{"formula": "rhombohedral Ba3Mn2O8", "sg": "R-3m, #166", "xc": "a Pourbaix diagram (r²SCAN+U, with tabulated energies of ions and oxides)", "worst-case fractional loss of atoms except O and H by dissolution or volatilisation at pH 14 for potentials from 0.6 to 1.5 V [%]": 100, "volume of oxygen-bearing solid products relative to the original volume at the maximum Pourbaix decomposition energy (pH 14, 0.6 to 1.5 V)": 0.3, "worst-case Pourbaix instability (pH = 14, E = 0.6 to 1.5 V) [eV atom⁻¹]": 0.23}